Simulation summary

Compound	Space group	System	Functional	Calculated band-gap energy [eV]	experimental value
CN₂Nb₂V	No. 187	-	DFT (PBEsol)	0.00	-
AuCu₅Se₈Ta₂	No. 111	-	r2SCAN+rVV10	1.56	-
Cd₄KP₃	No. 63	-	DFT (r2SCAN)	0.99	-
NaCuHf2Se5	Cmcm	-	hybrid DFT (HSE06)	1.31	-
AlP	No. 216	on the lattice of AlAs	DFT (LDA)	1.61	unstrained AlP (F-43m): band gap = 2.45 eV (300 K, indirect absorption edge)
anti-CdCl2-type Cs₂O	-	-	hybrid DFT (HSE06)	2.27	band gap = 2.0 eV (approximate)
Ge₃PbSe₄	No. 6	-	hybrid DFT (HSE06)	1.12	-
Gd2Ag2Cd	P4/mbm	-	DFT (r2SCAN)	0.00	-